Simulation summary

We ran r2SCAN on AlYO₃ (space group R3̄c) and found that its C_V at 50 K is 11.5 J/(mol K), its C_V at 100 K is 32.0 J/(mol K), its C_V at 200 K is 68.0 J/(mol K), its C_V at 298 K is 90.0 J/(mol K), its C_V at 600 K is 113.5 J/(mol K) and its C_V at 1000 K is 120.5 J/(mol K). In the lab, AlYO3 (Pnma) shows a heat capacity of 91.3 J/(mol K) (298 K, quoted from Aggarwal et al.).

When FeO (space group C2/c) is calculated with r²SCAN+U, the C_V at 50 K is 5.4 J/(mol K), the C_V at 100 K is 18.4 J/(mol K), the C_V at 200 K is 35.0 J/(mol K), the C_V at 298 K is 41.8 J/(mol K), the C_V at 600 K is 47.6 J/(mol K) and the C_V at 1000 K is 49.0 J/(mol K). When FeO (Fm-3m) is measured, the heat capacity is 48.12 J/(mol K) (298 K).

We ran r2SCAN on La4O4Se2S (space group Amm2) and found that its C_V at 50 K is 67 J/(mol K), its C_V at 100 K is 145 J/(mol K), its C_V at 200 K is 218 J/(mol K), its C_V at 298 K is 245 J/(mol K), its C_V at 600 K is 266 J/(mol K) and its C_V at 1000 K is 272 J/(mol K).

When ZrHg₃Se₂Cl₆ (space group P2₁/c) is calculated with r²SCAN+rVV10, the C_V at 50 K is 132 J/(mol K), the C_V at 100 K is 214 J/(mol K), the C_V at 200 K is 270 J/(mol K), the C_V at 298 K is 284 J/(mol K), the C_V at 600 K is 295 J/(mol K) and the C_V at 1000 K is 298 J/(mol K).

When InPd (space group Pm3̄m) is calculated with r2SCAN, the C_V at 50 K is 26.2 J/(mol K), the C_V at 100 K is 41.0 J/(mol K), the C_V at 200 K is 47.4 J/(mol K), the C_V at 298 K is 48.8 J/(mol K), the C_V at 600 K is 49.6 J/(mol K) and the C_V at 1000 K is 49.8 J/(mol K).

When β-ZnPd (space group P4/mmm) is calculated with r2SCAN, the C_V at 50 K is 16.0 J/(mol K), the C_V at 100 K is 34.8 J/(mol K), the C_V at 200 K is 45.2 J/(mol K), the C_V at 298 K is 47.6 J/(mol K), the C_V at 600 K is 49.4 J/(mol K) and the C_V at 1000 K is 49.6 J/(mol K).

When PtRb₃H₅ (space group P4/mbm) is calculated with r2SCAN, the C_V at 50 K is 75.6 J/(mol K), the C_V at 100 K is 99.0 J/(mol K), the C_V at 200 K is 124.2 J/(mol K), the C_V at 298 K is 144.9 J/(mol K), the C_V at 600 K is 182.7 J/(mol K) and the C_V at 1000 K is 203.4 J/(mol K).

When SrGaSbO5 (space group C2/c) is calculated with r2SCAN, the C_V at 50 K is 24.0 J/(mol K), the C_V at 100 K is 63.2 J/(mol K), the C_V at 200 K is 120.0 J/(mol K), the C_V at 298 K is 151.2 J/(mol K), the C_V at 600 K is 184.0 J/(mol K) and the C_V at 1000 K is 193.6 J/(mol K).

When scheelite LuLiF₄ is calculated with r2SCAN, the C_V at 50 K is 19.2 J/(mol K), the C_V at 100 K is 53.4 J/(mol K), the C_V at 200 K is 103.2 J/(mol K), the C_V at 298 K is 124.8 J/(mol K), the C_V at 600 K is 142.8 J/(mol K) and the C_V at 1000 K is 147.0 J/(mol K).

We ran r²SCAN+rVV10 on MnZn₄Te₅ (space group I4̄) and found that its C_V at 50 K is 105 J/(mol K), its C_V at 100 K is 185 J/(mol K), its C_V at 200 K is 230 J/(mol K), its C_V at 298 K is 240 J/(mol K), its C_V at 600 K is 247 J/(mol K) and its C_V at 1000 K is 249 J/(mol K).

When InY₃O₆ (space group R3̄) is calculated with r2SCAN, the C_V at 50 K is 26 J/(mol K), the C_V at 100 K is 81 J/(mol K), the C_V at 200 K is 163 J/(mol K), the C_V at 298 K is 201 J/(mol K), the C_V at 600 K is 235 J/(mol K) and the C_V at 1000 K is 244 J/(mol K).

When AgLaOTe (space group P4/nmm) is calculated with r2SCAN, the C_V at 50 K is 42.0 J/(mol K), the C_V at 100 K is 67.6 J/(mol K), the C_V at 200 K is 86.8 J/(mol K), the C_V at 298 K is 93.2 J/(mol K), the C_V at 600 K is 98.0 J/(mol K) and the C_V at 1000 K is 99.2 J/(mol K).